DFT results

C₁₄H₁₇N₃O₅ (space group No. 2) was studied in DFT-HSE06, where its calculated smallest valence-to-conduction band separation at the same k-point equals 3.87 eV and its calculated fundamental gap including spin–orbit effects equals 3.85 eV.

NaZnF3 (space group Pnma) was studied in DFT-HSE06, where its calculated smallest valence-to-conduction band separation at the same k-point equals 6.39 eV and its calculated fundamental gap including spin–orbit effects equals 6.38 eV.

Within DFT-HSE06, Br₆Na₂U (space group No. 164) is found to have a calculated smallest valence-to-conduction band separation at the same k-point of 2.95 eV.

arsenopyrite-type RuSbTe (space group P21/c) was studied in r²SCANh, where its calculated smallest valence-to-conduction band separation at the same k-point equals 1.35 eV, its crystallographic density D_x equals 8.82 g/cm³ and its E_hull (compound itself excluded from the hull) equals 23 meV per atom. In the lab, it shows a band gap of 0.5 eV and a density of 8.87 g/cm³ (arsenopyrite type, 298 K, X-ray density).

O₆SnSr₄ (space group No. 167) was studied in DFT-HSE06, where its calculated smallest valence-to-conduction band separation at the same k-point equals 4.72 eV and its calculated fundamental gap including spin–orbit effects equals 4.69 eV.

Within DFT-HSE06, K₃NdO₈P₂ (space group No. 11) (remark: 4f levels left out) is found to have a calculated smallest valence-to-conduction band separation at the same k-point of 6.80 eV.

Within DFT-HSE06, CeCl₅S₂ (space group No. 1) is found to have a calculated smallest valence-to-conduction band separation at the same k-point of 3.20 eV.

O₂₄P₆TiV₃ (space group No. 146) was studied in DFT-HSE06, where its calculated smallest valence-to-conduction band separation at the same k-point equals 2.07 eV.

NaHf2TaN4 (space group P63/mmc) was studied in DFT-r2SCAN, where its calculated smallest valence-to-conduction band separation at the same k-point equals 1.62 eV.

F₈Li₂OSeTa₂ (space group No. 85) was studied in r²SCANh, where its calculated smallest valence-to-conduction band separation at the same k-point equals 4.03 eV and its crystallographic density D_x equals 4.66 g/cm³.

Within DFT-r2SCAN, CsNpO₅Rb₂ (space group No. 71) is found to have a calculated smallest valence-to-conduction band separation at the same k-point of 1.35 eV and a calculated fundamental gap including spin–orbit effects of 0.90 eV.

Within DFT-HSE06, AlO₆PtSb (space group No. 102) is found to have a calculated smallest valence-to-conduction band separation at the same k-point of 3.26 eV.

Within DFT-HSE06, tellurium dioxide (space group No. 154) is found to have a calculated smallest valence-to-conduction band separation at the same k-point of 3.85 eV. In the lab, TeO2 (alpha-TeO2 (paratellurite), P41212) shows a smallest direct gap of 3.79 eV (powder, diffuse reflectance spectroscopy).

As₂CO₅ (space group No. 1) was studied in DFT-HSE06, where its calculated smallest valence-to-conduction band separation at the same k-point equals 5.44 eV and its calculated fundamental gap including spin–orbit effects equals 5.33 eV.

Within r²SCAN+U, Ac₂MoO₈Sb (space group No. 2) is found to have a calculated smallest valence-to-conduction band separation at the same k-point of 2.67 eV and a calculated fundamental gap including spin–orbit effects of 2.61 eV.

C₃Cs₃IO₉Pb₂ (space group No. 12) was studied in DFT-HSE06, where its calculated smallest valence-to-conduction band separation at the same k-point equals 4.58 eV, its calculated fundamental gap including spin–orbit effects equals 3.98 eV and its calculated direct band gap with SOC equals 4.11 eV.

Within r²SCANh, CuRbS₃Zr (space group No. 63) is found to have a calculated smallest valence-to-conduction band separation at the same k-point of 1.46 eV, a calculated fundamental gap including spin–orbit effects of 1.46 eV, a crystallographic density D_x of 4.10 g/cm³ and an E_hull (compound itself excluded from the hull) of -108 meV per atom. Measurements on it find a band gap of 1.44 eV (diffuse reflectance).

Within DFT-HSE06, H₈Mg₅O₉ (space group No. 164) is found to have a calculated smallest valence-to-conduction band separation at the same k-point of 5.83 eV and a calculated fundamental gap including spin–orbit effects of 5.82 eV.

Rb4B9Se9 (space group P-1) was studied in DFT-HSE06, where its calculated smallest valence-to-conduction band separation at the same k-point equals 3.28 eV and its calculated fundamental gap including spin–orbit effects equals 3.18 eV.

C₁₈H₃BF₁₂ (space group No. 41) was studied in r²SCAN+rVV10, where its calculated smallest valence-to-conduction band separation at the same k-point equals 2.31 eV.

Rb₂Te₂Zn (space group No. 132) was studied in DFT-HSE06, where its calculated smallest valence-to-conduction band separation at the same k-point equals 2.72 eV.

Within DFT-HSE06, HfTiTaNb3O8N4 (space group P21) is found to have a calculated smallest valence-to-conduction band separation at the same k-point of 3.12 eV, a calculated fundamental gap including spin–orbit effects of 3.05 eV, a crystallographic density D_x of 7.60 g/cm³ and an E_hull (compound itself excluded from the hull) of 23 meV per atom.

Within GW (G₀W₀@r²SCAN), lead zirconate (space group No. 148) is found to have a calculated smallest valence-to-conduction band separation at the same k-point of 5.08 eV, a quasiparticle weight at the valence band maximum of 0.78, a spectral weight of the quasiparticle peak at the CBM of 0.82, a calculated fundamental gap including spin–orbit effects of 4.19 eV and a calculated direct band gap with SOC of 4.62 eV.

Pb7PoBr12 (space group R-3) was studied in r²SCAN+rVV10, where its calculated smallest valence-to-conduction band separation at the same k-point equals 2.44 eV and its calculated fundamental gap including spin–orbit effects equals 1.51 eV.